DFT results

We ran r2SCAN+rVV10 on matlockite-type CaIF and found that its volume is 24 Å³ per atom.
We ran HSE06+D3 on C₆H₈N₂O₂ (P2₁/c) (pressure: 1.5 GPa) and found that its volume is 8 Å³ per atom. Experimentally, C6H8N2O2 (P21/c) at ambient pressure has a volume of 8.64 Å³/atom (173 K, diffraction).
When Cd7HgS7Se (R3m) (+1% uniaxial strain along [0001]) is calculated with PBEsol, the volume is 25 Å³ per atom.
When C₈H₈BrNO₂ (P2₁) is calculated with r2SCAN+D3(BJ), the volume is 10 Å³ per atom. Measurements on it find a volume of 10.97 Å³/atom (296 K, diffraction).
We ran BEEF-vdW on Cu₂Cs₂Cl₂IBr (Amm2) and found that its volume is 35 Å³ per atom.
When BaSr₄Fe₅O₁₅ (barium strontium iron oxide) (P4/mmm) is calculated with r2SCAN+U, the volume is 12 Å³ per atom.
When KSb (P21/c) is calculated with r2SCAN0, the volume is 38 Å³ per atom. Experiment gives it a volume of 37.39 Å³/atom (diffraction).
When In3GaP4 (Pmm2) is calculated with rev-vdW-DF2, the volume is 25 Å³ per atom.